DFT results

Crystal & Space group & System & lab value & Method & Remark & Result \\
\hline
anti-bixbyite Zn$_3$N$_2$ & - & positive charge carriers (holes) & - & r2SCAN + spin-orbit coupling & The undoped crystal's own electrons and holes change the coefficient by 10 μV/K or more up to 10¹⁹ per cm³ at 300 K, up to 10²⁰ at 600 K and up to 10²⁰ at 900 K, and the second set's often at heavier doping and lower temperature too. Those values, of which some even have their sign reversed, hang on the gap, and on giving electrons and holes the same relaxation time. r2SCAN usually makes a gap too narrow. HSE06 gives these bands a gap of 0.93 eV & thermopower at 600 K for a doping level of 1e+18 cm⁻³ -81 μV/K; thermopower at 600 K for a doping level of 1e+19 cm⁻³ 66 μV/K; thermopower at 600 K for a doping level of 1e+20 cm⁻³ 309 μV/K; thermopower at 600 K for a doping level of 1e+21 cm⁻³ 145 μV/K \\
tetragonal Sr$_2$PtSbN & P4/mmm, #123 & - & - & r2SCAN+rVV10 & - & DOS at the Fermi level 0.26 per eV per atom \\
SnHgCu2Te2Se2 & Fmm2, No. 42 & - & - & r2SCAN+rVV10 & - & Cu 3d contribution to N(E$_F$) in states per eV per Cu atom 0.047; Hg 5d contribution to N(E$_F$) in states per eV per Hg atom 0.004; Sn 5s contribution to N(E$_F$) in states per eV per Sn atom 0.008; Sn 5p contribution to N(E$_F$) in states per eV per Sn atom 0.005; Te 5s contribution to N(E$_F$) in states per eV per Te atom 0.00; Te 5p contribution to N(E$_F$) in states per eV per Te atom 0.063 \\
trigonal SiS$_2$ & P3$_2$21, #154 & at 1.5 GPa & SiS2 (bulk chain structure of edge-sharing tetrahedra, Ibam) at ambient pressure: highest zone-centre phonon 630 cm⁻¹ (Raman) & DFT (LDA) & without LO-TO splitting & highest phonon wavenumber at q = 0 (without LO–TO splitting) 547 cm^-1 \\
trigonal WNbMo$_4$ & P$\bar{3}$m1, #164 & - & - & hybrid DFT (HSE06) & - & E$_{form}$ -0.05 eV per atom \\
MnO3 & R-3c & - & - & DFT (r2SCAN) & - & E$_{form}$ -1.00 eV per atom \\
trigonal Cs$_3$MgCd$_2$Cl$_9$ & P$\bar{3}$m1, #164 & - & - & r2SCAN+rVV10 & - & Mg-site V$_{zz}$ 0.039 ×10²¹ V/m²; Mg-site field-gradient asymmetry parameter 0.00; absolute value of the nuclear quadrupole coupling constant of magnesium 0.189 MHz; highest nuclear quadrupole resonance frequency of magnesium 0.057 MHz; Cd-site V$_{zz}$ -0.131 ×10²¹ V/m²; Cd-site field-gradient asymmetry parameter 0.00 \\
tetragonal Ta$_4$Nb$_4$Tc & I4/mmm, #139 & - & - & DFT (r2SCAN) & - & ⟨q$_{Bader}$⟩(Ta) 0.20 e; ⟨q$_{Bader}$⟩(Nb) 0.09 e; ⟨q$_{Bader}$⟩(Tc) -1.16 e \\
Ir4Zn2GaAl & P4/mmm & - & - & DFT-PBEsol & - & E$_{form}$ -0.46 eV per atom \\
rhombohedral V$_2$IrC & R3m, #160 & - & - & PET-OMat-S (machine-learned potential) & - & minimum optical phonon frequency ω$_{min}$ at the Γ point (imaginary modes negative) 121.2 cm^-1 \\
rhombohedral AgInS$_2$ & R$\bar{3}$m, #166 & point defect H$_{\mathrm{i}}$, in the growth that favours it most & - & r2SCAN with HSE06 band edges & - & E$_f$(q = +1, E$_F$ = E$_{VBM}$) 0.62 eV; E$_f$(q = 0, E$_F$ = E$_{VBM}$) 1.51 eV \\
triclinic InBiTa$_2$O$_8$ & P$\bar{1}$, #2 & - & - & DFT-PBEsol & - & minimum optical phonon frequency ω$_{min}$ at the Γ point (imaginary modes negative) 52.37 cm^-1 \\
zincite (ZnO) & - & - & pressure slope of the gap 24.7 meV/GPa, bulk modulus 144 GPa & DFT (r2SCAN) & - & slope of E$_g$ versus pressure 10.0 meV/GPa; calculated band gap volume deformation potential -1.50 eV; calculated change in the smallest direct energy gap per unit volumetric strain -1.50 eV; bulk modulus under hydrostatic loading 150 GPa \\
Li$_2$Se(111) (Fm$\bar{3}$m)/SrMg$_2$Bi$_2$(0001) (P$\bar{3}$m1) heterojunction & - & - & - & r2SCAN+rVV10 with HSE06 band edges & - & valence band offset E$_v$(Li$_2$Se) − E$_v$(SrMg$_2$Bi$_2$) -2.64 eV; conduction band offset E$_c$(Li$_2$Se) − E$_c$(SrMg$_2$Bi$_2$) 0.470 eV \\
rhombohedral Tl$_3$In$_3$GeBr$_8$ & R$\bar{3}$m, #166 & - & - & r2SCAN+rVV10 & - & Tl-site V$_{zz}$ 6.11 ×10²¹ V/m²; Tl-site field-gradient asymmetry parameter 0.45; In-site V$_{zz}$ 2.34 ×10²¹ V/m²; In-site field-gradient asymmetry parameter 0.40; absolute value of the nuclear quadrupole coupling constant of indium 43.6 MHz; highest nuclear quadrupole resonance frequency of indium 7.18 MHz \\
tetragonal Li$_2$CaGeO$_4$ & I$\bar{4}$2m, #121 & point defect N$_{\mathrm{O}}$, in the growth that favours it most & - & r2SCAN with HSE06 band edges & - & E$_f$(q = +1, E$_F$ = E$_{VBM}$) 1.40 eV; E$_f$(q = 0, E$_F$ = E$_{VBM}$) 2.85 eV; E$_f$(q = -1, E$_F$ = E$_{VBM}$) 5.68 eV \\
hexagonal Hf$_4$ZnC$_2$S & P$\bar{6}$m2, #187 & - & - & DFT-PBEsol & - & density of states within about 0.2 eV of the Fermi energy 0.489 states/eV per atom; polycrystalline shear modulus in the Voigt-Reuss-Hill approximation 87.39 GPa; Hill-averaged Young's modulus 219.7 GPa; C$_{11}$ 309.6 GPa; C$_{12}$ 81.77 GPa; C$_{13}$ 82.22 GPa \\
NaInSeS & I212121 & - & - & r2SCAN+rVV10 & - & electron effective mass along [001] 0.26 mₑ; effective electron mass in the a direction 0.27 mₑ; electron effective mass along the b axis 0.28 mₑ \\
tetragonal FeRh$_3$ & I4/mmm, #139 & - & - & DFT (r2SCAN) & - & d ln M/d ln V 0.68; bulk modulus under hydrostatic loading 241 GPa \\
tetragonal TaV$_4$Fe$_5$ & P4/mmm, #123 & - & - & DFT (r2SCAN) & metallic, and in good metals electrons carry most of the heat & B/G 1.49; speed of sound (longitudinal) 5.33 km s⁻¹; shear-wave speed c$_s$ 3.17 km s⁻¹; mean sound speed 3.51 km s⁻¹; Debye temp. 445 K; theoretical minimum κ$_L$ 1.2 W m⁻¹ K⁻¹ \\
monoclinic AsN & C2/m, #12 & - & - & r2SCAN+rVV10 & - & K$_0$ 16 GPa \\
orthorhombic Rh$_2$Ge & Pnma, #62 & - & - & DFT (r2SCAN) & - & volume-normalized absorption cross section of a small nanosphere in water (400–700 nm) 15 μm²/μm³; volume-normalized absorption cross section of a small nanosphere in water (700–1350 nm) 3.8 μm²/μm³ \\
NaAl2BiO6 & R3 & - & - & DFT (r2SCAN) & - & minimum optical phonon frequency ω$_{min}$ at the Γ point (imaginary modes negative) 174.7 cm^-1 \\
MgAuF5 & P-1 & - & - & DFT (r2SCAN) & - & stiffness matrix element C$_{24}$ -1.0 GPa; stiffness matrix element C$_{25}$ -2.8 GPa; stiffness matrix element C$_{26}$ -9.8 GPa; stiffness matrix element C$_{34}$ 2.9 GPa; stiffness matrix element C$_{35}$ -11.1 GPa; stiffness matrix element C$_{36}$ -10.4 GPa \\
Y6Si2C & P21/c & - & - & DFT (r2SCAN) & - & stiffness matrix element C$_{46}$ 0.3 GPa \\
trigonal SrCa$_2$P$_2$ & P$\bar{3}$m1, #164 & - & - & r2SCAN and r2SCAN+rVV10 & - & frequency of the highest polar LO mode 341 cm^-1 \\
hexagonal Ti$_3$Ir$_2$Au$_3$ & P$\bar{6}$2m, #189 & - & - & DFT (r2SCAN) & - & shortest Ti–Ir bond length 2.61 Å; shortest Ir–Au bond length 2.83 Å \\
monoclinic LiTa$_3$O$_8$ & C2/c, #15 & at 300 K & - & DFT (r2SCAN) & - & 50% thermal conductivity accumulation frequency 53 cm^-1; 90% thermal conductivity accumulation frequency 165 cm^-1 \\
I-42d AgInSe2(101) on R-3m GeSb2Te4(0001) & - & - & - & r2SCAN+rVV10 with HSE06 band edges & - & valence band offset E$_v$(AgInSe$_2$) − E$_v$(GeSb$_2$Te$_4$) -0.931 eV; conduction band offset E$_c$(AgInSe$_2$) − E$_c$(GeSb$_2$Te$_4$) -0.276 eV \\
monoclinic K$_2$PmTbO$_4$ & P2/m, #10 & - & - & DFT (r2SCAN) & - & effective electron mass at 18° to the c direction 0.66 mₑ; effective mass of electrons in the plane perpendicular to that direction 0.76 mₑ \\
tetragonal Lu$_2$BiO$_2$ & I4/mmm, #139 & - & - & DFT (r2SCAN) & - & unscreened Drude plasma energy 4.92 eV; minimum unscreened plasma energy over polarizations 0.29 eV; lowest plasmon frequency 2.34 eV; energy width of the transparent range above the plasmon 0.52 eV; solar absorptivity of the opaque material 45 % \\
tetragonal Cs$_2$SbCl$_6$ & I4$_1$/amd, #141 & - & - & r2SCAN+rVV10 & - & stiffness matrix element C$_{11}$ 22.3 GPa; stiffness matrix element C$_{12}$ 11.3 GPa; stiffness matrix element C$_{13}$ 10.0 GPa; stiffness matrix element C$_{44}$ 10.0 GPa; stiffness matrix element C$_{66}$ 10.4 GPa \\